Computed values

- Mg1 S1 Se1 Zn1 (R3m, No. 160): DFT-PBEsol volume 22.4 Å³/atom
- F2 Ni2 O1 (P-3m1, No. 164): r2SCAN+rVV10 calculated density 5.57 g cm⁻³, energy relative to competing phases 70 meV per atom, cohesive energy per atom 4.67 eV/atom
- Th2Au intermetallic (I4/mcm, No. 140), (101) slab: DFT-PBE surface energy σ 1.14 J m-2
- Ga2Te3 (Cc): PET-OMAD-S (machine-learned potential) volume 30.5 Å³/atom
- NaLiZnBr4 (Pc): r2SCAN+rVV10 (remark: without LO-TO splitting) highest Γ-point phonon frequency 342 cm^-1
- alpha-gold monoselenide: r2SCAN+D4 formation energy per atom -0.11 eV/atom [experiment: AuSe (α, C2/m): formation enthalpy -1.9 kcal/mol (298 K)]
- RuIrAgCu intermetallic (P3m1, No. 156): optB88-vdW volume 14.6 Å³/atom
- perovskite potassium nickel trifluoride (Pm-3m, No. 221), u change: 4.0: RPA RPA nearest-neighbour exchange parameter (J > 0 antiferromagnetic) 8.33 meV
- Ni3VS4 (nickel vanadium sulfide) (C2/m, No. 12): DFT-r2SCAN volume 14.5 Å³/atom
- LaIn (Pm-3m), on the lattice of YIn: DFT-r2SCAN density of states within about 0.2 eV of the Fermi energy 0.535 states/eV per atom, average band velocity magnitude at EF 3.364 10⁵ m/s
- alpha-tellurium monoiodide: r2SCAN+rVV10 volume 39.0 Å³/atom [experiment: volume 38.50 Å³/atom (diffraction)]
- WTiC (I-4m2), on the lattice of WMoC: DFT-r2SCAN density of states within about 0.2 eV of the Fermi energy 0.472 states/eV per atom
- hafnium germanate (HfGeO4) (F222, No. 22): DFT-PBE static dielectric constant κ 13.5
- B3 N2 P1 (I-4m2, No. 119): GFN1-xTB (tight binding) GH 231.3 GPa, modulus of elasticity (Hill average) 542.8 GPa, C11 621.4 GPa, C12 54.90 GPa, C13 151.3 GPa
- cubic potassium antimonide (Fm-3m, No. 225): DFT (LDA) volume 34.3 Å³/atom [experiment: volume 38.29 Å³/atom (diffraction)]
- zinc blende Si0.5Ge0.5, -0.5% biaxial strain in the (001) plane: BLYP calculated VBM–CBM gap 0.67 eV [experiment: Si0.5Ge0.5 (alloy, amorphous): optical gap 1.43 eV (film, hydrogenated a-Si,Ge:H, about 50 at.% Ge, magnetron sputtered, Tauc plot)]
- CaSnP2Se6 (Pc): DFT-r2SCAN calculated density 4.43 g cm⁻³, energy relative to competing phases 9 meV per atom, cohesive energy per atom 3.40 eV/atom
- MgTa2Pt2Sn intermetallic (P-4m2, No. 115): DFT-r2SCAN formation energy per atom -0.47 eV/atom
- cadmium telluride (CdTe), at 1 GPa: PBEsol0 calculated lowest direct band-gap energy E_dir 2.094 eV [experiment: CdTe (zincblende, F-43m) at ambient pressure: band gap 1.49 eV (298 K, direct)]
- Sn (P63/mmc): PET-OMAD-S (machine-learned potential) GH 17.37 GPa, modulus of elasticity (Hill average) 45.70 GPa, C11 65.51 GPa, C12 30.83 GPa, C13 27.01 GPa, C33 70.95 GPa [experiment: Sn (I41/amd): shear modulus 18.4 GPa (cast); Sn (β, I41/amd): Young's modulus 50 GPa]
- Br1 S1 Sc1 (Cmcm, No. 63): DFT-r2SCAN calculated Kane energy EP of the lowest direct interband transition 0.00 eV
- KLaS2 (R-3m): DFT-PBEsol (remark: without LO-TO splitting) highest Γ-point phonon frequency 238 cm^-1
- NbRu3Al2 intermetallic (P-3m1, No. 164): DFT-PBEsol formation energy per atom -0.63 eV/atom
- GdOsH6 (P2/c): DFT-r2SCAN formation energy per atom -0.24 eV/atom